First-principles data

| crystal | symmetry | case | functional | remark | result | experimental value |
|---|---|---|---|---|---|---|
| Sr2Ni2O5 | P4/mmm | - | LAK | doubtful: it includes the strain energy of another functional's geometry | formation energy -2.0 eV/atom | - |
| CaCo2B2 | I4/mmm | - | r2SCAN | - | D_calc 4.82 g cm⁻³; cohesive energy 5.13 eV/atom; DOS at the Fermi level 0.16 per eV per atom | - |
| AlBN2 | Pmc2_1 | - | PBEsol | - | D_calc 3.393 g cm⁻³; average nearest-neighbor distance ⟨d_NN⟩ 1.657 Å; average distance from Al to its 4 nearest neighbors 1.867 Å; average distance from B to its 4 nearest neighbors 1.620 Å | - |
| zinc-blende ZnS | - | ε_biax = -1% in the (001) plane | Stillinger-Weber (force field) | - | volume 20 Å3/atom | unstrained ZnS (F-43m): volume = 19.09 Å³/atom (diffraction) |
| Ca2HfO4 | Pbam | - | r2SCAN | - | D_calc 5.84 g cm⁻³; decomposition energy ΔE_d (compound minus competing phases) 3 meV/atom; cohesive energy 6.65 eV/atom | - |
| SnZnSe2 | - | 2D sheet, two monolayers in the same orientation, selenium above selenium | PBE+D3 | - | binding energy per unit area between the two layers 0.201 J/m² | - |
| Y2SiCl2 | P6_3mc | - | r²SCAN+rVV10 | - | formation energy -1.9 eV/atom | - |
| carbon nitride imide (C2HN3) | - | - | r2SCAN | - | D_calc 3.22 g cm⁻³; decomposition energy ΔE_d (compound minus competing phases) 336 meV/atom; cohesive energy 5.07 eV/atom | - |
| copper mercury iodide (Cu2HgI4) | P-4m2 | - | r2SCAN | - | formation energy -0.3 eV/atom | - |
| Lu2RuCCl2 | Immm | - | a learned potential, which relaxed it where DFT didn't | - | average atomic volume at the MLIP-relaxed geometry 18.68 Å3/atom; ML-potential formation energy at its own relaxed geometry -1.225 eV/atom; MLIP E_hull (MLIP-relaxed structure) 331 meV/atom | - |
| 2H-tungsten disulfide | P6_3/mmc | point defect Fe_W, 1 in every 8 substituted | rVV10 | - | unit-cell edge length a 3.216 Å; lattice parameter c 12.40 Å; average distance from the dopant site to its 6 nearest neighbors 2.372 Å; relative variation of the volume per atom -0.437 % | - |
| Mn3RuSnSb3 | C2/c | - | r2SCAN | - | formation energy -0.2 eV/atom | - |